Calculated properties

Formula, Symmetry, Functional, Remark, Energy of formation [eV/atom], expt.
SrZnAsP, Imm2, HSE06, -, -0.79, -
CMn2O6S, Pmc2_1, r²SCAN+U, -, -1.73, -
NbMn6P4, P-6m2, LDA, -, -0.65, -
orthorhombic SZO, Pnma, PBE, doubtful: it includes the strain energy of another functional's geometry, -3.31, formation enthalpy -1778.2 kJ/mol (298 K)
BaMo6S6Se2, R-3, PBE, -, -0.85, -
calcium iodate, P2_1, r2SCAN, -, -1.10, Ca(IO3)2 (P21/c): formation enthalpy -239.6 kcal/mol (298 K)
BHf2Te MAX phase, -, r2SCAN, -, -0.86, -
FeMgO2, C2/m, r²SCAN+U, -, -2.23, -
ClSSc, Pmmn, r2SCAN, -, -2.31, -
tricalcium tungstate, R-3, r2SCAN, -, -3.07, Ca3WO6 (P21/c): formation enthalpy -2933 kJ/mol (298 K)
I6MoRb, P2_1/m, r²SCAN+rVV10, -, -0.59, -
ScSn4Nb3O13, P1, r2SCAN, -, -2.43, -
Hg2CdO2(SO4), P-1, PBE, -, -0.97, -
CdP2S6Zn, R3, r²SCAN+rVV10, -, -0.54, -
3R-tungsten diselenide, -, r²SCAN+D4, -, -0.61, WSe2 (P63/mmc): formation enthalpy -185.3 kJ/mol (298 K)
La2MnO6Pd, R-3, r²SCAN+U, -, -2.61, -
CSi9, I-4m2, PBEsol, -, 0.16, -
N2O2ThU, R-3m, r²SCAN+rVV10, -, -2.82, -
AlB6Ta2, P6/mmm, PBE, -, -0.45, -
CaPtSi, Pnma, PBE, -, -0.94, -
GePtS, P2_13, r²SCAN+rVV10, -, -0.67, -
Rb2GeBr2Cl2, Fmm2, r²SCAN+rVV10, -, -1.59, -
Br3Sr2, C2/m, HSEsol, -, -2.02, -
Al3MgN5Ti, R3m, HSE06, -, -1.43, -
C4TaTi2V, I4/mmm, r2SCAN, -, -0.81, -
Ba2CsO9Pa2Y, P-3m1, r2SCAN, -, -3.52, -
Ac2O7Ti2, Fd-3m, r2SCAN, -, -3.49, -
NaO3Br, R3m, LAK, doubtful: it includes the strain energy of another functional's geometry, -0.68, "NaO3Br (P213): formation enthalpy -0.6925 eV/atom (298.15 K, National Bureau of Standards evaluation of thermochemical measurements)"
CaMn2N2, P4_2/nmc, r2SCAN, -, -0.76, -
AgCsPo, P4/nmm, PBEsol, -, -0.47, -
PbSO4, I41/a, PBE, -, -1.39, "PbSO4 (anglesite, Pnma): formation enthalpy -919.94 kJ/mol (298 K)"
Br2OOs, Immm, optB86b-vdW, -, -0.53, -